DFT-r2SCAN predicts that Gd2Cu2Tl (P4/mbm) has a largest atomic moment of 7.18 μB, a magnetisation of 1.64 T, a size of the spin polarisation at Fermi level of 3 % and a lead of parallel spins over the best other order of 16 meV per magnetic atom.
r2SCAN+rVV10 gives BiSn3S6 (P21/m) an electrons per atom (filled shells, Bi 6s) of 2.0, a band centre from the Fermi level (filled shells, Bi 6s) of -10.86 eV, an electrons per atom (filled shells, Bi 6p) of 2.2, an electrons per atom (filled shells, Sn 5s) of 1.5, a band centre from the Fermi level (filled shells, Sn 5s) of -7.03 eV and an electrons per atom (filled shells, Sn 5p) of 1.8.
r2SCAN+rVV10 predicts that SSe$_{5}$Sn$_{2}$Ti (No. 156) (remark: without LO-TO splitting) has a highest zone-center phonon frequency of 331 cm⁻¹.
r2SCAN+rVV10 predicts that K2AgSrCl5 (Cmc21) has an energy above hull of 27 meV/atom, a cohesive energy of 3.62 eV/atom and a density of 3.02 g/cm³.
DFT-r2SCAN predicts that amorphous Fe29Co28B26P17 (remark: a learned potential made the glass) has a density of 6.88 g/cm³.
DFT-r2SCAN gives CaBi2ZrO6 (R3) (at 1.5 GPa) a lattice constant a of 5.906 Å, a lattice constant c of 14.70 Å, a density of 7.240 g/cm³, a mean distance to the nearest neighbour of 2.160 Å, a shortest distance from Zr to its first shell of neighbours of 2.046 Å and a longest distance from Zr to its first shell of neighbours of 2.196 Å.
DFT-r2SCAN gives CoSn2 (I4/mcm) a volume of 18.0 Å³ per atom. Measurements on CoSn2 (I4/mcm) find a volume of 18.42 Å³/atom (diffraction).
DD-RSH-CAM predicts that the H$_{i}$ defect in ordered Mg$_{0.125}$Zn$_{0.875}$O (No. 156) has a transition level above valence band (+1/0) of 4.33 eV and a transition level below conduction band (+1/0) of 0.04 eV.
DFT-r2SCAN predicts that Ge$_{2}$KO$_{6}$Y (No. 15) has a volume of 14.4 Å³ per atom.
DFT-r2SCAN gives InN$_{2}$Y$_{3}$ (No. 194) (at 12 GPa) a volume of 17.3 Å³ per atom.
vdW-DF-cx gives NbPtSe$_{4}$ (No. 10) a formation energy of -0.48 eV per atom.
DFT-r2SCAN gives IrRhZn$_{2}$ (No. 225) a calculated band gap with spin-orbit coupling of 0.00 eV.
DFT-r2SCAN predicts that La3Co4 (Immm) has a shear modulus of 17.0 GPa, a Young's modulus of 46.6 GPa, a Poisson ratio of 0.37, a density of 7.06 g/cm³, a hydrostatic bulk modulus of 56.9 GPa and a universal anisotropy index of 1.2.
PET-OMat-S (machine-learned potential) predicts that Ge$_{2}$LaMgNi$_{2}$ (No. 164) has a lowest optical phonon at the zone centre (negative if imaginary) of 79.63 cm⁻¹.
DFT-r2SCAN predicts that MgCu6Al2 (C2/c) has a states at the Fermi level of 0.25 per eV per atom.
DFT-r2SCAN gives AlCoGeMn$_{3}$ (No. 99) a formation energy of -0.18 eV per atom.